First-principles data

| Compound | Symmetry | Functional | Result | measured |
|---|---|---|---|---|
| cubic Li$_{4}$MnRh$_{6}$P$_{6}$ | Im-3m | a learned potential, quasi-harmonic to first order, at constant pressure, on a structure that the potential relaxed and DFT didn't | heat capacity at constant pressure at 300 K by a learned potential 376 J/(mol K) | - |
| Ti2AlB6 | R-3m | GGA-PBEsol | average linear CTE at 300 K 5.837 10⁻⁶/K; Grüneisen parameter at 300 K 1.405; heat capacity C$_{p}$ at 300 K 135.45 J/(mol K); S at 298.15 K 89.784 J/(mol K) | - |
| rock salt barium sulfide (BaS) | - | GGA-PBEsol | average linear CTE at 300 K 12.93 10⁻⁶/K; Grüneisen parameter at 300 K 1.440; heat capacity C$_{p}$ at 300 K 48.88 J/(mol K); S at 298.15 K 79.00 J/(mol K) | linear thermal expansion coefficient 12 10⁻⁶/K (cubic, 298 to 1273 K), heat capacity 49.4 J/(mol K) (298.15 K), standard entropy 78 J/(mol K) (cubic) |
| wurtzite BeTe | P63mc | PET-OMAD-S (machine-learned potential) | S at 298.15 K 52.84 J/(mol K) | - |
| CaCN2 | R-3m | GGA-PBEsol | lowest q = 0 optical phonon frequency ν$_{opt}$ (minus sign if imaginary) 249.3 cm^-1; average linear CTE at 300 K 9.143 10⁻⁶/K; in-plane (⊥ c) coefficient of linear thermal expansion at 300 K 13.48 10⁻⁶/K; linear thermal expansivity along c at 300 K 0.467 10⁻⁶/K; Grüneisen parameter at 300 K 0.959; heat capacity C$_{p}$ at 300 K 68.92 J/(mol K) | heat capacity 83.24 J/(mol K) (298.15 K) |
| rhombohedral LaRbS2 | R-3m, no. 166 | GGA-PBEsol | lowest q = 0 optical phonon frequency ν$_{opt}$ (minus sign if imaginary) 68.99 cm^-1; average linear CTE at 300 K 14.78 10⁻⁶/K; in-plane (⊥ c) coefficient of linear thermal expansion at 300 K 10.59 10⁻⁶/K; linear thermal expansivity along c at 300 K 23.15 10⁻⁶/K; Grüneisen parameter at 300 K 1.344; heat capacity C$_{p}$ at 300 K 96.92 J/(mol K) | - |
| elpasolite cesium silver indium chloride (Cs2AgInCl6) | - | PET-OMAD-S (machine-learned potential) | lowest q = 0 optical phonon frequency ν$_{opt}$ (minus sign if imaginary) 37.65 cm^-1; average linear CTE at 300 K 28.02 10⁻⁶/K; Grüneisen parameter at 300 K 1.858; heat capacity C$_{p}$ at 300 K 253.2 J/(mol K); S at 298.15 K 466.0 J/(mol K) | - |
| zirconium nickel tin half-Heusler (ZrNiSn) | - | GGA-PBEsol | average linear CTE at 300 K 8.065 10⁻⁶/K; Grüneisen parameter at 300 K 1.564; heat capacity C$_{p}$ at 300 K 70.98 J/(mol K); S at 298.15 K 92.88 J/(mol K) | linear thermal expansion coefficient 12.1 10⁻⁶/K (313 to 963 K, dilatometry) |